Sr3IrO6 (space group #14); r2SCAN meta-GGA; shear modulus μ 47.8 GPa; elastic modulus 126 GPa; lateral contraction ratio ν 0.32; density 6.23 g/cm^3; bulk modulus 115 GPa; universal anisotropic index 0.74
BaLa2ZnO5 (space group #140); r2SCAN meta-GGA; u_rms of Ba along c at 298 K 0.086 Å; r.m.s. amplitude of thermal vibration of Ba transverse to the c-axis at T = 298 K 0.093 Å; u_rms of La along c at 298 K 0.075 Å; r.m.s. amplitude of thermal vibration of La transverse to the c-axis at T = 298 K 0.068 Å; u_rms of Zn along c at 298 K 0.061 Å; r.m.s. amplitude of thermal vibration of Zn transverse to the c-axis at T = 298 K 0.080 Å
Mg3PtCu2 (space group #164); r2SCAN meta-GGA; mean Bader charge on magnesium atoms 1.58 e; mean Bader charge on platinum atoms -2.49 e; mean Bader charge on copper atoms -1.13 e
PbO (space group #39); HSE06 hybrid DFT; calculated direct gap Eg^dir 2.81 eV; calculated band gap including spin-orbit coupling 2.37 eV; calculated minimum direct band gap with spin-orbit coupling 2.60 eV [experimental value: PbO (P4/nmm): smallest direct gap = 2.84 eV (300 K, optical absorption); PbO (α, P4/nmm): band gap = 1.96 eV (direct)]
LaY3S6 (space group #11); r2SCAN meta-GGA; K0 75 GPa
Ca3NiSn3 (space group C2/m); r2SCAN meta-GGA; unscreened plasma frequency 2.83 eV; Fermi-surface rms average of vF 4.67 ×10⁵ m/s; ρ0 × λ 30.7 ×10⁻¹⁶ Ω m²; ωp,min 1.99 eV; ħω_p (max) 3.92 eV; product of resistivity and electron mean free path along the most favourable axis 16.6 ×10⁻¹⁶ Ω m²
orthorhombic Ta3N5, Li_{i} center, in equilibrium with the competing phases the host would decompose into; r²SCAN with HSE06 band edges; energy of formation for net charge +1 with the electron chemical potential at the VBM -1.33 eV; energy of formation for net charge 0 with the electron chemical potential at the VBM 0.91 eV
FeNi2Rh (space group #119); r2SCAN meta-GGA; imaginary part of the interband dielectric function at 0.5 eV 66; imaginary part of the interband dielectric function at 0.75 eV 39; imaginary part of the interband dielectric function at 1 eV 32; imaginary part of the interband dielectric function at 1.25 eV 32; imaginary part of the interband dielectric function at 1.5 eV 36; imaginary part of the interband dielectric function at 2 eV 34